formula	symmetry	theory	formation energy [eV per atom]	measured
Ca3Pd4Si4	Immm	DFT (r2SCAN)	-0.8	-
Ag2Au4Zn	Cmmm	DFT (r2SCAN)	-0.1	-
ScGa2CrSe6	Cm	r2SCAN+rVV10	-1.0	-
CuAlSeS	I212121	DFT (r2SCAN)	-0.9	-
BiMoO3	P-1	r2SCAN+rVV10	-1.7	-
thenardite-type disilver sulfate	-	DFT-PBE	-0.8	formation enthalpy = -716 kJ/mol, or -1.06 eV/atom (298.15 K, evaluated thermochemical table)
aluminum orthoarsenate	P2/c	hybrid DFT (HSE06)	-2.0	AlAsO4 (P3121): formation enthalpy = -1431.1 kJ/mol (298.15 K)
KLiPbF4	P21/m	DFT (r2SCAN)	-2.8	-